First-principles data

Formula, Space group, Functional, Result, experiment
C14H20MnN2O14, "P-1, no. 2", r2SCAN+U+rVV10 shifted to the HSE06 gap, refractive index n for 589 nm light polarised nearly perpendicular to (010) 1.49; refractive index at 589 nm in a direction 42° from the a axis 1.86; refractive index at 44° from [001] at a wavelength of 589 nm 1.95, -
Ba3SrP2N6, P-3m1, r2SCAN shifted to the HSE06 gap, real part of the refractive index at 589 nm with the electric field perpendicular to c 2.24; real part of the refractive index for E ∥ c at 589 nm 2.04, -
C14H18CuN4O14, "P-1, no. 2", r2SCAN+rVV10 shifted to the HSE06 gap, refractive index at 589 nm in a direction 44° from the a axis 1.49; RI at 589 nm (vibration direction 43° from b) 1.68; refractive index at 27° from [001] at a wavelength of 589 nm 1.77, -
YSiO2N, "Cmcm, no. 63", r2SCAN shifted to the HSE06 gap, refractive index along the a axis at 589 nm 1.85; refractive index along the b axis at 589 nm 1.85; real part of the refractive index for E ∥ c at 589 nm 1.94, -
Cu2NiMn3(PO4)6, "P1, no. 1", r2SCAN+U shifted to the HSE06 gap, refractive index at 54° from [001] at a wavelength of 589 nm 2.18; RI at 589 nm (vibration direction 22° from b) 2.24; refractive index at 589 nm in a direction 29° from the a axis 2.33, -
C18H16N2O4, "P-1, no. 2", r2SCAN+rVV10 shifted to the HSE06 gap, RI at 589 nm (vibration direction 51° from b) 1.54; refractive index at 589 nm in a direction 30° from the a axis 1.88; refractive index at 44° from [001] at a wavelength of 589 nm 2.51, -
Cs2Na2ZrTe4, "C222, no. 21", r2SCAN+rVV10 shifted to the HSE06 gap, refractive index along the a axis at 589 nm 2.36; refractive index along the b axis at 589 nm 2.43; real part of the refractive index for E ∥ c at 589 nm 2.31, -
CaNb2O6, Pbcn, r2SCAN shifted to the HSE06 gap, refractive index along the a axis at 589 nm 2.18; refractive index along the b axis at 589 nm 2.11; real part of the refractive index for E ∥ c at 589 nm 2.15, "refractive index 2.1 (along b, immersion in S-Se melts), refractive index 2.19 (along c, immersion in S-Se melts)"